DFT results

compound, space group, case, lab value, theory, result
Mg3TeO6, R3, -, -, r²SCAN, electron eff. mass (ab plane) 0.49 m₀; c-axis electron effective mass 0.47 m₀
rosiaite-type PbSb2O6, -, -, -, r²SCAN, rate of change of the band gap with pressure -17.8 meV/GPa; theoretical hydrostatic deformation potential of the gap (dE_g/dlnV) 1.67 eV; theoretical hydrostatic deformation potential of the lowest direct gap (dE/d ln V) 1.41 eV; bulk modulus (K) 93.8 GPa
wolframite-type NbScO4, P2/c, "point defect Ir_Sc, 1 in every 8 substituted", "NbScO4 (P2/c): optical gap = 4.8 eV (from a fit with excitons, not a Tauc plot, at room temperature, by diffuse reflectance, on a powder)", r²SCAN, theoretical largest spacing between adjacent energy levels near the Fermi level 1.845 eV; theoretical highest occupied to lowest unoccupied eigenvalue gap 1.845 eV
VCuAg2Te4, P-42m, "(100) facet, a half-occupied layer of Ag termination above 2 Te", -, r2SCAN+rVV10, vertical relaxation of surface silver (negative towards the centre of the slab) -0.29 Å
MgV2O4, I41/a, at 300 K, -, r2SCAN+U, size of cubic forces relative to harmonic forces in per cent for classical thermal motion 16; percent 4-phonon contribution to τ⁻¹ of heat-carrying phonons 3; percent of lattice heat conduction due to interband phonon tunneling 1
C5H8N2O, P-1, -, -, r2SCAN+rVV10, stiffness coefficient c44 12.8 GPa; stiffness coefficient c55 11.2 GPa; stiffness coefficient c66 8.5 GPa; stiffness coefficient c14 2.0 GPa; stiffness coefficient c15 7.3 GPa; stiffness coefficient c16 3.5 GPa
Al2S3, I41/amd, -, -, r²SCAN, G 45 GPa; Young's modulus 114 GPa
Sn4IrNi, P4/mmm, -, -, r²SCAN, V/N 20.7 Å3/atom
Ca2ZrMoO6, P-1, -, -, r2SCAN+U, energy above the convex hull 31 meV atom⁻¹; theoretical density 4.78 g/cm^3
CuCa2O2Cl2, I4/mmm, -, "ordered moment = 0.25 μB (for Cu, neutron diffraction)", HSE06, maximum absolute local magnetic moment on Cu (atomic-sphere integration) 0.67 μ_B
CrAlBiO6, P42nm, -, -, r²SCAN, Bi root mean square displacement (1D RMSD) at 0 K 0.026 Å; Al root mean square displacement (1D RMSD) at 0 K 0.044 Å; Cr root mean square displacement (1D RMSD) at 0 K 0.035 Å; O root mean square displacement (1D RMSD) at 0 K 0.053 Å
2H-SiC, P63mc, point defect Co_Si, -, r2SCAN with HSE06 band edges, "ZPL position for hole capture by a center of charge -1 1.66 eV; reorganization energy for hole capture by the q = -1 defect 0.29 eV; ⟨ħω⟩ (h⁺ capture, initial q = -1) 79 meV; Huang–Rhys factor S (lower bound, hole capture, q = -1) 3.7; classical nonradiative hole-trapping barrier (defect charge -1 before capture) 1.60 eV; peak emission energy Eem for hole capture at charge -1 (if radiative) 1.36 eV"
TiNiPt6, P4/mmm, -, -, "r2SCAN+DMFT at 600 K with a fixed double counting, paramagnetic", theoretical paramagnetic-phase band gap from dynamical mean-field theory 0.0 eV; m*/m_DFT from DMFT 1.32; Sommerfeld parameter γ per f.u. in dynamical mean-field theory (DMFT) 23.4 mJ/(mol K²); largest equal-time local moment ⟨m_z²⟩^(1/2) from dynamical mean-field theory (DMFT) 1.53 μ_B; largest long-lived local moment along one axis in paramagnetic DMFT 0.43 μ_B
C15H14N2O, P21, -, -, r2SCAN+rVV10, ΔEf -0.10 eV/atom
Pt2GeO6, C2/m, calculated at 300 K, -, r2SCAN+rVV10, median mean free path of heat-carrying phonons 130 nm; median group velocity vg of the heat carriers 3.8 km s⁻¹; thermal-conductivity-weighted median phonon lifetime 32 ps
Mn7Zr6, C2/m, -, -, r²SCAN, "bare plasma frequency ωpl 2.02 eV; vF,rms 1.72 ×10⁵ m/s; ρ0λ product 22.4 ×10⁻¹⁶ Ω m²; min. plasma freq. 1.80 eV; largest principal plasma frequency 2.14 eV; ρ0λ along the best axis 20.2 ×10⁻¹⁶ Ω m²"